According to DFT (PBEsol), PdSe2 in Pbca (-2% uniaxial strain along [100]) has a maximum distance from Pd to its first-shell neighbors of 2.588 angstrom and a mean transverse strain ε_trans of 0.811 %.
According to r2SCAN meta-GGA, Ba2AuGa in P21/m has a real part of the dielectric constant at a wavelength of 633 nm of -1.9 and an imaginary permittivity ε″ at 633 nm of 13.
According to r²SCAN+U+rVV10, Mn2F7 in C2/c, no. 15 has an effective hole mass 22° away from the [101] direction of 0.39 m_0.
At the HSE06 with spin–orbit coupling level, conduction-band electrons in LaSr2SbO6 in P21/c, no. 14 shows a (S²σ/τ)_max at T = 300 K of 8.7 ×10¹⁰ W/(m K² s), a (S²σ/τ)_max at T = 600 K of 29 ×10¹⁰ W/(m K² s) and a (S²σ/τ)_max at T = 900 K of 50 ×10¹⁰ W/(m K² s).
At the r²SCAN+rVV10 level, AlAg4Y3S8 in C2/m, no. 12 shows a Vzz at the Al nucleus of 4.40 ×10²¹ V/m², a quadrupole asymmetry parameter for aluminum of 0.08, an abs(CQ) for Al of 15.6 MHz and an Al NQR frequency ν_NQR (highest line) of 4.68 MHz.
At the r2SCAN meta-GGA level, Ag5LaBa2S6 in C2/m, no. 12 shows an abs(CQ) for La of 17.9 MHz and a La NQR frequency ν_NQR (highest line) of 3.50 MHz.
According to PBEsol ΔSCF, scaled to measurement, Gd3Al4SiO11N in F222 (site: Gd5) has an energy of the first 4f→5d absorption band of Ce³⁺ of 2.28 eV and a Ce³⁺ 5d → 4f emission band position of 1.93 eV.
At the MACE-MPA-0 (machine-learned potential) level, Co5FeGe2 in I4/mmm, no. 139 shows a Voigt–Reuss–Hill shear modulus of 37.62 GPa, an E_VRH of 106.1 GPa, a C11 of 318.0 GPa, a C12 of 87.44 GPa, a C13 of 171.9 GPa and a C33 of 275.2 GPa.
At the Boltzmann equation in r²SCAN+rVV10 level, Pb2CdBeAs4 in I-42m, no. 121 shows a ratio of coherence conductivity κc to total lattice thermal conductivity κL at 300 K (BTE with the r2SCAN functional) of 0.69 % and an average phonon linewidth-to-frequency ratio at 300 K from the Boltzmann transport equation with r2SCAN of 0.85 %.
At the DFT (PBEsol) level, RuRhPtAl3 in Amm2 (-1.5% biaxial strain in the (001) plane) shows a lowest optical phonon frequency at Γ (imaginary shown as negative) of 113.1 cm-1.
According to DFT (PBEsol), TiSi4C5 in P3m1, no. 156 has a calculated minimum direct band gap of 1.532 eV.
At the r2SCAN meta-GGA level, Y2Co3 in Cmce shows an average Bader volume of Y of 16.1 Å3 and an average Bader volume of Co of 19.4 Å3.